Simulation summary

formula  symmetry  system  functional  remark  ω_max(Γ) [cm-1]  measured
F₆PdSr₂  Cmce, no. 64  -  r2SCAN  without LO-TO splitting  530  -
O₃PbS  Pnma, no. 62  -  r2SCAN  without LO-TO splitting  969  highest zone-centre phonon 965 cm⁻¹ (powder, infrared absorption in Nujol mull)
Fe₅Mn₂Ni₃  P2/m, no. 10  -  MEAM (force field)  without LO-TO splitting  280  -
O₇Si₂V₂  Fd3̄m, no. 227  -  r2SCAN  without LO-TO splitting  927  -
AgInSnS4  Imma  -  r2SCAN  without LO-TO splitting  352  -
Ru4Ni5  I4/mmm  -  MACE-MPA-0 (machine-learned potential)  without LO-TO splitting  220  -
C₂HfSi  P4̄m2, no. 115  -  vdW-DF2  without LO-TO splitting  714  -
Sr2AuCuAs2  P-6m2  -  PET-MAD-S 1.6 (machine-learned potential)  without LO-TO splitting  181  -
FeH₆Mg₂  Fm3̄m, no. 225  -  r2SCAN  without LO-TO splitting  1971  highest zone-centre phonon 1873 cm⁻¹ (Raman and inelastic neutron scattering)
BaPb2O3  Imma  -  SevenNet-l3i5 (machine-learned potential)  without LO-TO splitting  471  -
LaS₃Y  Pnma, no. 62  -  r2SCAN  without LO-TO splitting  321  -
AgCuZr₄  P4/mmm, no. 123  -  r2SCAN  without LO-TO splitting  209  -
AuK₃Sn₄  Pmmn, no. 59  -  r2SCAN  without LO-TO splitting  182  -
C₃Hf₃NTi  Amm2, no. 38  -  PET-MAD-S 1.6 (machine-learned potential)  without LO-TO splitting  712  -
F₆FeLi  R3̄, no. 148  on the lattice of LiOsF6  PET-OMat-S (machine-learned potential)  without LO-TO splitting  599  -
BeHgMgTe3  Imm2  -  MACE-MPA-0 (machine-learned potential)  without LO-TO splitting  456  -
Br₂I₂MoO  C2/m, no. 12  +1.5% biaxial strain in the (001) plane  rVV10  without LO-TO splitting  403  -
AlCrFeRu  F4̄3m, no. 216  -  MACE-MPA-0 (machine-learned potential)  without LO-TO splitting  336  -
AuZnZr₂  P4/mmm, no. 123  -  PET-OMat-S (machine-learned potential)  without LO-TO splitting  184  -
CdZnGe2As4  I-4  -  r2SCAN  without LO-TO splitting  267  -
O₆PbTa₂  C2/m, no. 12  -  HSE06  without LO-TO splitting  855  -
AlBa₅Ga₅  P6̄m2, no. 187  -  PET-OMAD-S (machine-learned potential)  without LO-TO splitting  194  -
FeMnO₁₂P₄  C2/c, no. 15  -  r2SCAN+U  without LO-TO splitting  1318  -
NbRu₂V₃  P4/mmm, no. 123  -  SevenNet-l3i5 (machine-learned potential)  without LO-TO splitting  290  -